According to r2SCAN+rVV10 shifted to the HSE06 gap, In2HfF6 in C2/m has a refractive index at 49° from [001] at a wavelength of 589 nm of 1.81, a refractive index for 589 nm light polarised parallel to the b-axis of 1.82 and a refractive index for 589 nm light polarised at an angle of 29° to the a-axis of 2.26.

According to AM05, Cu9InSn2 in P-6m2 has a calculated Eg of 0.00 eV.

According to r²SCAN, Co2RuGa4 in P4/mmm has a crystal density of 8.70 g/cm³, a crystal binding energy relative to isolated atoms of 4.10 eV per atom and a total density of states (TDOS) at EF of 0.327 per eV per atom.

According to HSE, Ag2PbGeS2Se2 in C2 has an effective mass of electrons of 0.61 m_e.

At the r2SCAN+rVV10 level, tetragonal YSi2(001) grown on cubic NbRuSb(100) shows a shortest film–substrate distance of 2.35 Å and an interface dipole Δ of 0.78 eV.

At the r²SCAN level, LaMnNP in P4/nmm (+3% biaxial strain in the (001) plane) shows a calculated Eg of 0.00 eV.

At the r²SCAN level, Ta6C3N in R3 shows a distance between the nearest tantalum and nitrogen atoms of 2.14 Å and a distance between the nearest tantalum and carbon atoms of 2.15 Å.

At the HSE level, Mg2InN in Cmcm shows a calculated Eg of 0.00 eV.

According to DD-RSH-CAM, N_S in Ag2SnSeS2 in Cmc2_1 has a transition level ε(1+/0) measured from the VBM of 0.73 eV, a transition level ε(1+/0) measured down from the CBM of 0.62 eV, a transition level ε(0/1-) measured from the VBM of 0.89 eV and a transition level ε(0/1-) measured down from the CBM of 0.46 eV.

According to r²SCAN, Pt2Al3 in P-3m1 has a critical temperature for superconductivity with Coulomb parameter μ* = 0.10 of 0.00 K and a critical temperature for superconductivity with Coulomb parameter μ* = 0.16 of 0.00 K.

According to r2SCAN shifted to the HSE06 gap, KLaPdO3 in C2/m has a static refractive index n(0) of 2.15, a high-frequency relative permittivity of 4.64, a n at 589 nm of 2.26, a static electronic birefringence of 0.287, an optical birefringence at 589 nm of 0.384 and an energy at which direct absorption first reaches 1 per micrometre of 3.28 eV.

At the r2SCAN+U level, CoV2O6·2H2O in Pnma shows a cell volume per atom of 11.8 Å³ per atom. When CoV2O6·2H2O (Pnma) is measured, the volume is 11.77 Å³/atom (273 K, diffraction).

According to r²SCAN, Ni3SnSe2S2 in C2 has a ħω_p of 0.98 eV, a root mean square (RMS) electron velocity on the Fermi surface of 1.46 ×10⁵ m/s, a figure of merit ρ0λ of 82.6 ×10⁻¹⁶ Ω m², a lowest plasma frequency ωp of 0.77 eV, a maximum plasma energy ħω_p of 1.26 eV and a ρλ product along the best axis of 57.9 ×10⁻¹⁶ Ω m².

According to HSE, K14In4O13 in P2_1/c has a calculated Eg of 3.35 eV.

According to r²SCAN, LiEuBS3 in Pnma has a conduction-band effective mass along b of 0.69 m_e, an electron effective mass along [001] of 0.89 m_e and an electron effective mass along a of 4.4 m_e.

According to r2SCAN+SOC, n-type carriers in SnNbF7 in P2_1/m (remark: The electrons are so heavy that they may hop rather than move in bands, which the calculation assumes) has a maximum PF/τ at 300 K of 9.2 ×10¹⁰ W/(m K² s), a maximum PF/τ at 600 K of 9.2 ×10¹⁰ W/(m K² s) and a maximum PF/τ at 900 K of 7.3 ×10¹⁰ W/(m K² s).

According to RPA+ on r2SCAN's orbitals, Si migration by the interstitial mechanism in ZnS (zinc-blende, charge 0) (remark: At the highest saddle the closed shell isn't the lowest electronic state; r2SCAN's gap at that k-point is only 0.32 eV in one structure, and the RPA is unsure at small gaps; this method missed its lab check) has a migration energy for three-dimensional diffusion of 0.74 eV.

At the r2SCAN+rVV10 level, ZrTe2/1L PtSe2 shows an ideal work of separation (unrelaxed) of 0.256 J m⁻², an equilibrium interlayer distance deq of 3.477 Å, a contact work function of 5.038 eV and a VL shift on addition of the two-dimensional layer of 0.000 eV.

At the r²SCAN level, Hf5Pd3 in P4/mmm shows a D(EF) with spin-orbit interaction of 0.72 per eV per atom.

According to PBE0, the (Sc_Mg–B_Mg) defect complex in magnesia (remark: B_Mg–Sc_Mg(-2) has rearranged away from the named sites; some electrons of B_Mg(-2) may be the host's own) has a pairing energy for B_Mg^{2-} + Sc_Mg^{0} -> (B_Mg-Sc_Mg)^{2-} (isolated defects minus complex) of 1.51 eV.

At the r²SCAN level, CsH5P2O6 in C2/c shows a conduction-band effective mass along b of 0.90 m_e, an effective electron mass at 9° to the a* axis of 0.92 m_e and an electron effective mass me* at 9° from c of 2.5 m_e.

According to TASK, BiVF6 in R-3 has a maximum atom-resolved spin moment of 1.967 μB.

According to r2SCANh, ordered Sn0.5Ge0.5O2 in I-4m2 (-2.4% biaxial strain in the (001) plane) has a calculated Eg of 3.01 eV.

At the r²SCAN level, Hf5Ru6Al in Immm shows a ħω_p of 3.85 eV, a root mean square (RMS) electron velocity on the Fermi surface of 7.10 ×10⁵ m/s, a figure of merit ρ0λ of 24.0 ×10⁻¹⁶ Ω m², a lowest plasma frequency ωp of 3.63 eV, a maximum plasma energy ħω_p of 4.19 eV and a ρλ product along the best axis of 20.5 ×10⁻¹⁶ Ω m².